First-principles data

## monoclinic WN (#8)
DFT-r2SCAN results
dimensionless electron–phonon coupling (EPC) strength λ: 0.14
Σλ_ν/λ for the three lowest phonon branches (ν = 1–3): 43 %
critical temperature for superconductivity: 0.00 K
Tc (anisotropic): 0.00 K
electronic heat capacity coefficient renormalised by electron-phonon coupling: 0.55 mJ/(K² mol of formula units)
density of states at the Fermi level for both spins: 0.10 per eV per atom

## maslovite (BiPtTe)
PBEsol with spin–orbit coupling results
dimensionless electron–phonon coupling (EPC) strength λ: 0.59
Σλ_ν/λ for the three lowest phonon branches (ν = 1–3): 23 %
critical temperature for superconductivity: 1.3 K
Tc (anisotropic): 1.6 K
Tc (McMillan): 1.4 K
Tc^AD: 1.5 K
expt.: BiPtTe (pyrite type): superconducting temperature = 1.15 K

## hexagonal YMgAl (#189)
DFT-r2SCAN results
dimensionless electron–phonon coupling (EPC) strength λ: 0.10
Σλ_ν/λ for the three lowest phonon branches (ν = 1–3): 23 %
critical temperature for superconductivity: 0.00 K
Tc (anisotropic): 0.00 K
electronic heat capacity coefficient renormalised by electron-phonon coupling: 1.2 mJ/(K² mol of formula units)
density of states at the Fermi level for both spins: 0.16 per eV per atom

## tetragonal ThIrSi₃ (#107)
DFT-r2SCAN results
dimensionless electron–phonon coupling (EPC) strength λ: 0.53
Σλ_ν/λ for the three lowest phonon branches (ν = 1–3): 27 %
critical temperature for superconductivity: 1.6 K
Tc (anisotropic): 1.7 K
Tc (McMillan): 1.9 K
Tc^AD: 2.0 K
expt.: superconducting temperature = 1.75 K (tI10)

## orthorhombic ScRuRhIn (#47)
DFT-r2SCAN results
dimensionless electron–phonon coupling (EPC) strength λ: 0.16
Σλ_ν/λ for the three lowest phonon branches (ν = 1–3): 46 %
critical temperature for superconductivity: 0.00 K
Tc (anisotropic): 0.00 K
electronic heat capacity coefficient renormalised by electron-phonon coupling: 4.9 mJ/(K² mol of formula units)
density of states at the Fermi level for both spins: 0.44 per eV per atom

## trigonal BaSrAl₂Ge₂ (#164)
DFT-r2SCAN results
dimensionless electron–phonon coupling (EPC) strength λ: 1.33
Σλ_ν/λ for the three lowest phonon branches (ν = 1–3): 69 %
critical temperature for superconductivity: 8.0 K
Tc (anisotropic): 8.2 K
Tc (McMillan): 7.9 K
Tc^AD: 8.7 K

## hexagonal V₂CAs (#194)
DFT-r2SCAN results
dimensionless electron–phonon coupling (EPC) strength λ: 0.48
Σλ_ν/λ for the three lowest phonon branches (ν = 1–3): 10 %
critical temperature for superconductivity: 1.9 K
Tc (anisotropic): 2.3 K
Tc (McMillan): 2.1 K
Tc^AD: 2.2 K

## ThCr2Si2-type BaRh2As2 (I4/mmm)
DFT-r2SCAN results
dimensionless electron–phonon coupling (EPC) strength λ: 0.52
Σλ_ν/λ for the three lowest phonon branches (ν = 1–3): 32 %
critical temperature for superconductivity: 1.1 K
Tc (anisotropic): 1.5 K
Tc (McMillan): 1.3 K
Tc^AD: 1.3 K

## β-WB
DFT-r2SCAN results
dimensionless electron–phonon coupling (EPC) strength λ: 0.67
Σλ_ν/λ for the three lowest phonon branches (ν = 1–3): 42 %
critical temperature for superconductivity: 5.7 K
Tc (anisotropic): 6.0 K
Tc (McMillan): 6.4 K
Tc^AD: 6.6 K
expt.: superconducting temperature = 2.8 K (by magnetic measurements)

## orthorhombic Ho₂AlSi₂ (#71)
DFT-r2SCAN results
dimensionless electron–phonon coupling (EPC) strength λ: 0.38
Σλ_ν/λ for the three lowest phonon branches (ν = 1–3): 21 %
critical temperature for superconductivity with the 4f electrons treated as nonmagnetic: 0.24 K
Tc (anisotropic gap, no 4f moments): 0.31 K
McMillan Tc neglecting 4f magnetic moments: 0.29 K
superconducting Tc^AD with 4f magnetism ignored: 0.29 K

## La12Ni6Zn (Im-3)
DFT-r2SCAN results
dimensionless electron–phonon coupling (EPC) strength λ: 1.11
Σλ_ν/λ for the three lowest phonon branches (ν = 1–3): 22 %
critical temperature for superconductivity: 4.6 K
Tc (anisotropic): 4.6 K
Tc (McMillan): 4.7 K
Tc^AD: 5.0 K

## cubic La₃SnO (#221)
DFT-r2SCAN results
dimensionless electron–phonon coupling (EPC) strength λ: 0.77
Σλ_ν/λ for the three lowest phonon branches (ν = 1–3): 28 %
critical temperature for superconductivity: 4.2 K
Tc (anisotropic): 4.3 K
Tc (McMillan): 4.5 K
Tc^AD: 4.7 K

## half-Heusler MgAuSn (#216)
DFT-r2SCAN results
dimensionless electron–phonon coupling (EPC) strength λ: 0.31
Σλ_ν/λ for the three lowest phonon branches (ν = 1–3): 41 %
critical temperature for superconductivity: 0.00 K
Tc (anisotropic): 0.00 K
electronic heat capacity coefficient renormalised by electron-phonon coupling: 3.1 mJ/(K² mol of formula units)
density of states at the Fermi level for both spins: 0.33 per eV per atom

## Ti3SnC2 MAX phase (P63/mmc)
PBEsol with spin–orbit coupling results
dimensionless electron–phonon coupling (EPC) strength λ: 0.21
Σλ_ν/λ for the three lowest phonon branches (ν = 1–3): 9 %
critical temperature for superconductivity: 0.00 K
Tc (anisotropic): 0.00 K
electronic heat capacity coefficient renormalised by electron-phonon coupling: 5.9 mJ/(K² mol of formula units)
density of states at the Fermi level for both spins: 0.35 per eV per atom

## VW2Mo (F-43m)
PBEsol with spin–orbit coupling results
dimensionless electron–phonon coupling (EPC) strength λ: 0.21
Σλ_ν/λ for the three lowest phonon branches (ν = 1–3): 27 %
critical temperature for superconductivity: 0.00 K
Tc (anisotropic): 0.00 K
electronic heat capacity coefficient renormalised by electron-phonon coupling: 5.1 mJ/(K² mol of formula units)
density of states at the Fermi level for both spins: 0.45 per eV per atom

## tetragonal LaAgGa₂Al₄ (#123)
DFT-r2SCAN results
dimensionless electron–phonon coupling (EPC) strength λ: 0.38
Σλ_ν/λ for the three lowest phonon branches (ν = 1–3): 27 %
critical temperature for superconductivity: 0.16 K
Tc (anisotropic): 0.18 K
Tc (McMillan): 0.19 K
Tc^AD: 0.19 K

## NiAs-type ScTe
DFT-r2SCAN results
dimensionless electron–phonon coupling (EPC) strength λ: 0.34
Σλ_ν/λ for the three lowest phonon branches (ν = 1–3): 36 %
critical temperature for superconductivity: 0.00 K
Tc (anisotropic): 0.00 K
electronic heat capacity coefficient renormalised by electron-phonon coupling: 4.2 mJ/(K² mol of formula units)
density of states at the Fermi level for both spins: 0.67 per eV per atom

## orthorhombic Ti₂GeSi (#38)
DFT-r2SCAN results
dimensionless electron–phonon coupling (EPC) strength λ: 0.15
Σλ_ν/λ for the three lowest phonon branches (ν = 1–3): 32 %
critical temperature for superconductivity: 0.00 K
Tc (anisotropic): 0.00 K
electronic heat capacity coefficient renormalised by electron-phonon coupling: 3.1 mJ/(K² mol of formula units)
density of states at the Fermi level for both spins: 0.28 per eV per atom

## ThCr2Si2-type SrCo₂Si₂
DFT-r2SCAN results
dimensionless electron–phonon coupling (EPC) strength λ: 0.18
Σλ_ν/λ for the three lowest phonon branches (ν = 1–3): 35 %
critical temperature for superconductivity: 0.00 K
Tc (anisotropic): 0.00 K
electronic heat capacity coefficient renormalised by electron-phonon coupling: 4.3 mJ/(K² mol of formula units)
density of states at the Fermi level for both spins: 0.31 per eV per atom

## La3Mg3Pt2Cu (P-62m)
PBEsol with spin–orbit coupling results
dimensionless electron–phonon coupling (EPC) strength λ: 0.48
Σλ_ν/λ for the three lowest phonon branches (ν = 1–3): 18 %
critical temperature for superconductivity: 0.66 K
Tc (anisotropic): 0.69 K
Tc (McMillan): 0.75 K
Tc^AD: 0.77 K

## orthorhombic Sc₄SbS₂ (#63)
PBEsol with spin–orbit coupling results
dimensionless electron–phonon coupling (EPC) strength λ: 0.25
Σλ_ν/λ for the three lowest phonon branches (ν = 1–3): 27 %
critical temperature for superconductivity: 0.00 K
Tc (anisotropic): 0.00 K
electronic heat capacity coefficient renormalised by electron-phonon coupling: 7.5 mJ/(K² mol of formula units)
density of states at the Fermi level for both spins: 0.37 per eV per atom

## trigonal Rb₂Hg₇ (#164)
DFT-r2SCAN results
dimensionless electron–phonon coupling (EPC) strength λ: 0.92
Σλ_ν/λ for the three lowest phonon branches (ν = 1–3): 45 %
critical temperature for superconductivity: 1.7 K
Tc (anisotropic): 2.1 K
Tc (McMillan): 1.8 K
Tc^AD: 1.9 K

## Sc2Ga2Te (R-3m)
DFT-r2SCAN results
dimensionless electron–phonon coupling (EPC) strength λ: 0.11
Σλ_ν/λ for the three lowest phonon branches (ν = 1–3): 19 %
critical temperature for superconductivity: 0.00 K
Tc (anisotropic): 0.00 K
electronic heat capacity coefficient renormalised by electron-phonon coupling: 2.1 mJ/(K² mol of formula units)
density of states at the Fermi level for both spins: 0.16 per eV per atom

## orthorhombic EuPdIn₂ (#63)
DFT-PBEsol results
EPC constant λ for minority-spin electrons: 0.29
electron–phonon transport coupling constant λtr for minority-spin carriers: 0.29

## Mg2AgAu4Zn (P4/mmm)
PBEsol with spin–orbit coupling results
dimensionless electron–phonon coupling (EPC) strength λ: 0.36
Σλ_ν/λ for the three lowest phonon branches (ν = 1–3): 32 %
critical temperature for superconductivity: 0.00 K
Tc (anisotropic): 0.00 K
electronic heat capacity coefficient renormalised by electron-phonon coupling: 7.3 mJ/(K² mol of formula units)
density of states at the Fermi level for both spins: 0.28 per eV per atom

## orthorhombic YNiAl₄ (#63)
DFT-r2SCAN results
dimensionless electron–phonon coupling (EPC) strength λ: 0.33
Σλ_ν/λ for the three lowest phonon branches (ν = 1–3): 19 %
critical temperature for superconductivity: 0.00 K
Tc (anisotropic): 0.00 K
electronic heat capacity coefficient renormalised by electron-phonon coupling: 6.7 mJ/(K² mol of formula units)
density of states at the Fermi level for both spins: 0.36 per eV per atom

## tetragonal Pt₅InAs (#123)
PBEsol with spin–orbit coupling results
dimensionless electron–phonon coupling (EPC) strength λ: 0.10
Σλ_ν/λ for the three lowest phonon branches (ν = 1–3): 26 %
critical temperature for superconductivity: 0.00 K
Tc (anisotropic): 0.00 K
electronic heat capacity coefficient renormalised by electron-phonon coupling: 2.3 mJ/(K² mol of formula units)
density of states at the Fermi level for both spins: 0.12 per eV per atom

## Y4PdAl (F-43m)
DFT-r2SCAN results
dimensionless electron–phonon coupling (EPC) strength λ: 0.52
Σλ_ν/λ for the three lowest phonon branches (ν = 1–3): 8 %
critical temperature for superconductivity: 1.0 K
Tc (anisotropic): 1.0 K
Tc (McMillan): 1.2 K
Tc^AD: 1.2 K